First-principles data

DFT (r2SCAN) predicts that MgPt2AuO6 [Cmmm] has a bulk modulus of 195 GPa.
r2SCAN+rVV10 gives SrAg5(10-10)/Bi2O2Se(112) a minimum atom–atom distance between film and substrate of 2.48 Å.
DFT (r2SCAN) gives TiPd5 [Cmmm] an imaginary part of the dielectric constant due to interband transitions at 3 eV of 20 and an imaginary part of the dielectric constant due to interband transitions at 5 eV of 5.4.
r2SCAN+rVV10 predicts that CsYbAlSe3 [Cmcm] has an absorption cross section per unit volume of a small sphere in water from 400 to 700 nm of 3.3 μm²/μm³ and an absorption cross section per unit volume of a small sphere in water from 700 to 1350 nm of 3.3 μm²/μm³.
r2SCAN+rVV10 gives TaNbSe4 [C2/m] a real permittivity ε′ at 633 nm of -0.14 and an imaginary dielectric function ε2(633 nm) of 4.8.
HSE06 with spin–orbit coupling predicts that electrons in the conduction band of ScAlTeO6 [P-31c] has a Seebeck coefficient at 600 K and a carrier concentration of 1e+18 cm⁻³ of -703 μV K⁻¹, a Seebeck coefficient at 600 K and a carrier concentration of 1e+19 cm⁻³ of -505 μV K⁻¹, a Seebeck coefficient at 600 K and a carrier concentration of 1e+20 cm⁻³ of -309 μV K⁻¹ and a Seebeck coefficient at 600 K and a carrier concentration of 1e+21 cm⁻³ of -133 μV K⁻¹.
r2SCAN+D4 predicts that Mg6ZnGa [Amm2] has a DOS within ~0.4 eV of EF of 0.324 states/eV per atom.
optB88-vdW predicts that the Li3NbO4 (100) surface [I4/mmm] (8.2-Å-thick slab) has a surface EA of 3.6 eV.
DFT (r2SCAN) gives La3Au2Zn4 [C2/m] a stiffness matrix element C11 of 84.1 GPa, a stiffness matrix element C12 of 60.1 GPa, a stiffness matrix element C13 of 61.4 GPa, a stiffness matrix element C22 of 124 GPa, a stiffness matrix element C23 of 59.1 GPa and a stiffness matrix element C33 of 81.9 GPa.
AM05 predicts that IrSb3 [Im-3] has an atomic volume of 25 Å³ per atom. In experiments on it, the volume is 24.76 Å³/atom (diffraction).
HISS gives Ti4RuPd [P4/mmm] (remark: without LO-TO splitting) a top zone-centre optical mode of 367 cm⁻¹.
DFT (r2SCAN) gives Sc2ZnGa2 [P4/mbm] (remark: metallic, and in good metals electrons carry most of the heat) a K/G of 1.47, a longitudinal sound velocity vL of 5.58 km/s, a transverse wave speed cT of 3.33 km/s, a mean sound velocity vm of 3.69 km/s, a Debye characteristic temperature of 417 K and a minimum phonon thermal conductivity of 0.98 W/(m·K).
phonons at Γ and the response to a field (r2SCAN) gives CuBe2GaS4 [I-42m] a DC dielectric constant specified in the AMSET settings of 8.4 and an effective energy of the polar optical phonons of 56 meV.
r2SCAN+U ΔSCF, scaled to measurement predicts that LiBaGa2AlN4 [I4/m] has an est. first 4f-to-5d transition energy of Ce(III) in absorption of 1.96 eV.
r2SCAN and r2SCAN+rVV10 gives ZnBeTe2 [Pna21] a total (electronic + ionic) dielectric constant of 9.
r2SCAN+rVV10 gives P21/c ZrO2(110) on P-1 HfZrO4(110) [baddeleyite (110)] a work of separation per unit area of 3.50 J/m², a minimum atom–atom distance between film and substrate of 2.05 Å and an interface dipole barrier of -0.0397 eV.
r2SCAN shifted to the HSE06 gap gives Mg30AlSnO32 [P4/mmm] a 589 nm absorption coefficient due to k-conserving transitions of 0.30 per μm.
DFT (r2SCAN) gives Cu2CoAlO4 [P-3m1] an atomic volume of 10 Å³ per atom.
DFT (r2SCAN) gives Ti3Cu2Zn3 [Immm] a stiffness matrix element C44 of 75.6 GPa, a stiffness matrix element C55 of 108 GPa and a stiffness matrix element C66 of 83.9 GPa.
DFT (r2SCAN) predicts that AlB4Sb5 [R3m] (remark: without LO-TO splitting) has a top zone-centre optical mode of 596 cm⁻¹.
r2SCAN+rVV10 predicts that Ta2Si(211)/PtSi(011) has a work of separation per unit area of 3.20 J/m², a minimum atom–atom distance between film and substrate of 2.31 Å and an interfacial contact potential of -0.601 eV.
hybrid DFT (HSE06) gives SnGeO4 [Pnc2] a calculated min. direct gap of 3.379 eV.
r2SCAN+rVV10 predicts that Ag2ReBr6 [R-3] has a Re spin moment magnitude (with SOC) of 1.88 μ_B.
DFT (r2SCAN) predicts that PdPt5Cu4 [P4/mmm] has an imaginary part of the dielectric constant due to interband transitions at 0.5 eV of 76, an imaginary part of the dielectric constant due to interband transitions at 0.75 eV of 50, an imaginary part of the dielectric constant due to interband transitions at 1 eV of 39, an imaginary part of the dielectric constant due to interband transitions at 1.25 eV of 32, an imaginary part of the dielectric constant due to interband transitions at 1.5 eV of 25 and an imaginary part of the dielectric constant due to interband transitions at 2 eV of 18.